First-principles data

NaIn₂GaI₄ (P2/m), uniaxial strain ∥ [001]: -1.5% by PET-MAD-S 1.6 (machine-learned potential) => volume 38.0 Å³ per atom
Y2AgHgGa4Al2 (C222) by PET-OMat-S (machine-learned potential) => volume 19.9 Å³ per atom
silver bismuth sulphide (AgBiS₂) (P4̄m2) by GGA-PBEsol => volume 26.9 Å³ per atom [experiment: AgBiS2 (P-3m1): volume = 22.79 Å³/atom (diffraction)]
SrZn₂YTe₄ (P2/m) by HSE06 => volume 29.8 Å³ per atom
orthorhombic EuNiO₃ perovskite by r2SCAN+U => volume 10.9 Å³ per atom
Li3Mg2SbS6 (C2/m) by r²SCAN => volume 18.0 Å³ per atom
PdAu (Fd3̄m) by MACE-MPA-0 (machine-learned potential) => volume 16.7 Å³ per atom
Ta2Nb2NiPd (P4mm) by HISS => volume 16.1 Å³ per atom
SrMoF₆ (R3̄) by GGA-PBEsol => volume 20.5 Å³ per atom
D019 Fe₃Ga, (101̄0) plane strained biaxially by +1.6% by GGA-PBEsol => volume 11.8 Å³ per atom [experiment: unstrained Fe3Ga (Pm-3m): volume = 12.45 Å³/atom (diffraction)]
AgAlSe2 (P3m1), -1% biaxial strain in the (0001) plane by GGA-PBEsol => volume 20.6 Å³ per atom [experiment: unstrained AgAlSe2 (I-42d): volume = 23.83 Å³/atom (diffraction)]
Hf₃S₄ (Cmmm) by r²SCAN => volume 18.9 Å³ per atom
Nb3Fe7CoAl (P3m1) by r²SCAN => volume 13.3 Å³ per atom
SrCr₂VO₆ (Cmc2₁) by r2SCAN+U => volume 13.1 Å³ per atom
In3Ga2As4P (Cm) by MACE-MPA-0 (machine-learned potential) => volume 26.6 Å³ per atom
Ni₂PdGe₂ (Immm) by r²SCAN => volume 13.5 Å³ per atom
Y₃InO (Pm3̄m) by r²SCAN => volume 21.7 Å³ per atom
Ba₂YB₁₈ (P4/mmm) by r²SCAN => volume 10.6 Å³ per atom
Sr₂Cu₃InSn₄ (P4̄m2) by r²SCAN => volume 23.6 Å³ per atom
Ni₃SnGe₂ (P6/mmm) by LDA => volume 14.2 Å³ per atom
Ce₂NpO₆ (P3̄m1) by r2SCAN+U => volume 13.4 Å³ per atom
MnFe3 (Fm-3m) by r²SCAN => volume 12.5 Å³ per atom
silver tetracyanoborate (AgBC₄N₄) (P4̄3m), uniaxial strain ∥ [001]: -2% by GGA-PBEsol => volume 18.4 Å³ per atom
Sr2Pd4PtSb3 (P-4m2) by r²SCAN => volume 22.3 Å³ per atom